Computed values

MACE-MPA-0 (machine-learned potential) predicts that Hf3Zr3GaBi2 in P-62m has a V/N of 22.3 Å³ per atom.
DFT-PBEsol gives C5 Hf1 Ta2 Ti1 V1 in Pm (under biaxial strain of +1.6% in the (001) plane) a V/N of 10.8 Å³ per atom.
PET-OMat-S+D3(BJ) (machine-learned potential) gives brookite (TiO2) (-1.6% axial strain in the [001] direction) a V/N of 10.8 Å³ per atom. In the lab, unstrained TiO2 (Pbca) shows a volume of 10.72 Å³/atom (diffraction).
r²SCAN+U+rVV10 predicts that Br8 Cu1 Fe2 Rb1 in C2/m has a V/N of 31.1 Å³ per atom.
DFT-r2SCAN gives C2 Hf4 O1 in C2/m a V/N of 13.9 Å³ per atom.
DFT-r2SCAN predicts that CoSb2-type IrN2 (+0.75% axial strain in the [100] direction) has a V/N of 9.2 Å³ per atom.
DFT-r2SCAN gives La1 O4 Pd3 in Pm-3n a V/N of 12.9 Å³ per atom.
DFT-r2SCAN predicts that TiFeCoSi in F-43m has a V/N of 11.6 Å³ per atom.
r²SCAN+rVV10 gives CsHgBr in Fmmm a V/N of 42.2 Å³ per atom.
WC predicts that Cu2 Hg1 S2 Sb1 Se2 in Fmm2 (SL with (m, n) = (1, 1)) has a V/N of 23.2 Å³ per atom.
r²SCAN+U predicts that brannerite-type MnV2O6 has a V/N of 11.3 Å³ per atom. In the lab, MnV2O6 (C2/m) shows a volume of 11.39 Å³/atom (diffraction).
DFT-r2SCAN gives Al3 N3 Ti4 V2 in C2/c a V/N of 12.5 Å³ per atom.
DFT-r2SCAN gives Sc3RhPtGa3Ge in P-6 a V/N of 17.3 Å³ per atom.
DFT-r2SCAN gives ZrAgSn2 in P4/nmm a V/N of 21.6 Å³ per atom.
PET-MAD-S 1.6 (machine-learned potential) gives C4 Si2 Ta1 W1 in Cm a V/N of 11.8 Å³ per atom.
r²SCAN+rVV10 gives Nb7 O21 Sr6 in R-3 a V/N of 13.2 Å³ per atom.
WC predicts that Ge1 La1 N2 O2 Sc1 in P3m1 has a V/N of 15.5 Å³ per atom.
DFT-r2SCAN gives Mg5 Se4 Te1 in R3m a V/N of 27.7 Å³ per atom.
r²SCAN+rVV10 predicts that Cd1 Hg2 Mg1 Se4 in I-42m has a V/N of 28.1 Å³ per atom.
r²SCAN+rVV10 gives RbSnSb in R3m a V/N of 38.4 Å³ per atom.
DFT-r2SCAN gives Lu6 O42 Rb8 Sn1 Sr6 Te7 in R-3 a V/N of 13.8 Å³ per atom.
DFT-PBEsol predicts that InGa2NAs2 in Imm2 has a V/N of 19.9 Å³ per atom.
r²SCAN+rVV10 predicts that Ir2 Sb3 Sr3 in Cmcm has a V/N of 26.3 Å³ per atom.
PET-OMAD-S (machine-learned potential) gives Ge3 Mo2 Si3 Ti1 in C2 (+2.4% axial strain in the [010] direction) a V/N of 14.4 Å³ per atom.